Formula & Space group & Case & Theory & Remark & Result \\
\hline
LiMgZnBeScSe5 & P1 & ion: Mn2+ & a hybrid's calculation of manganese's light (HSE06 ΔSCF on r²SCAN+U's structure, scaled to measurement) & - & emission energy E$_{em}$ of Mn²⁺ 1.8 eV \\
BaNiSe$_3$ & P6$_3$/mmc & - & LAK & - & electronic density of states near the Fermi level (within about 0.2 eV) 0.352 states/eV per atom \\
(100) Ag$_3$Sn surface & I4/mmm & 4.2 Å slab & r²SCAN+D3(BJ)-ATM & doubtful: the k-mesh, or the interpolation on it, may be too coarse & electronic density of states near the Fermi level (within about 0.2 eV) 0.458 states/eV per atom \\
film of cubic LaAlO$_3$ (110) on TaRuSb (110) & - & - & r²SCAN+rVV10 & - & work of separation per unit area 1.77 J/m²; minimum interfacial distance 1.90 Å; interfacial dipole -0.663 eV \\